DFT results

## BeCN2 (I-4m2)
HSE06 results
calculated band gap: 5.01 eV

## TaVO5 (P4/n)
DD-r2SCANH with spin-orbit coupling results
calculated band gap: 3.98 eV

## N (P63/mmc), +1% biaxial strain parallel to (0001)
HSE06+D3 results
calculated band gap: 9.25 eV
experiment: N2 (Pa-3): optical gap = 8.5 eV (film, 6 K, VUV absorption)

## LaNiSbH2 (P63/mmc)
HSE06 results
calculated band gap: 0.00 eV

## paramontroseite VO2 (Pnma)
PBEsol results
calculated band gap: 0.00 eV
experiment: VO2 (monoclinic): band gap = 0.6 eV (semiconducting phase, approximate value)

## Rb4Dy3NpS8 (R-3m)
r2SCAN+rVV10 results
remark: 4f levels left out
calculated band gap: 0.89 eV

## A15 Nb3Pt (Pm-3n)
HSE12s results
calculated band gap: 0.00 eV
experiment: band gap = 0 eV (A15, a metal, no gap)

## TiPt2Se4Te2 (P-3m1)
HSE06+D3(BJ) results
calculated band gap: 0.00 eV

## Al3As2Sb (I-4m2), -3% biaxial strain parallel to (001)
DD-r2SCANH results
calculated band gap: 1.61 eV

## AlGa4NP4 (P1), -0.8% biaxial strain parallel to (001)
PBEsol results
calculated band gap: 1.47 eV

## BaCuCrS3 (P21/m)
HSE06 results
calculated band gap: 1.44 eV

## α-V2O5
PBEsol results
calculated band gap: 1.75 eV
experiment: optical gap = 2.47 eV (orthorhombic alpha-V2O5, powder, UV-Vis absorption)

## Ba3O2Te (P-3m1)
rSCAN results
calculated band gap: 0.76 eV

## InGaAs2O8 (P-1), with the lattice vectors of InGaSb2O8
HSE06 results
calculated band gap: 1.45 eV

## K2Zn2Be2Si3O11 (Imma)
HSE06 results
calculated band gap: 5.53 eV

## TaSn2Se6 (C2/m)
HSE06+D3(BJ) results
calculated band gap: 0.00 eV

## PbGe15O32 (Cmmm)
r2SCAN results
calculated band gap: 2.08 eV

## CsKLiI3 (Cmcm)
HSE06 results
calculated band gap: 4.98 eV

## Sc2Se3 (Immm), uniaxial strain ∥ [010]: +1%
HSE06 results
calculated band gap: 1.51 eV
experiment: unstrained Sc2Se3 (Fddd): band gap = 2.13 eV

## CsLaMnTe3 (Cmcm)
HSE06 results
calculated band gap: 2.35 eV

## UTcC2 (Pnma)
r2SCAN results
calculated band gap: 0.00 eV

## C8H21NO4S (P-1)
HSE06 results
calculated band gap: 7.72 eV

## MnPdRh2S8 (P2/m)
HSE06 results
calculated band gap: 0.00 eV

## ZnSiSb2 (I-42d)
HSE06+D3 results
calculated band gap: 1.19 eV

## Cd4Se3S (Pmn21)
GW (G₀W₀@r2SCAN) results
calculated band gap: 1.90 eV

## K3NaGa4O8 (P21/c)
HSE06 results
calculated band gap: 4.86 eV

## Bi3S3Se2 (I4/mmm)
HSE06+D3(BJ) results
calculated band gap: 0.00 eV

## TaAsO5 (P-1)
TASK results
calculated band gap: 3.49 eV

## Sc3CoIrSn (I4/mmm)
PBEsol+DMFT results
calculated band gap: 0.00 eV

## K4MgBr6 (R-3c)
HSE06 results
calculated band gap: 5.39 eV

## Ag2PtBr8 (C2/m)
HSE06 results
calculated band gap: 1.88 eV

## ZnAl2O4 spinel (Fd-3m), +4.5% shear strain between [001] and [110]
MN12-SX results
calculated band gap: 5.77 eV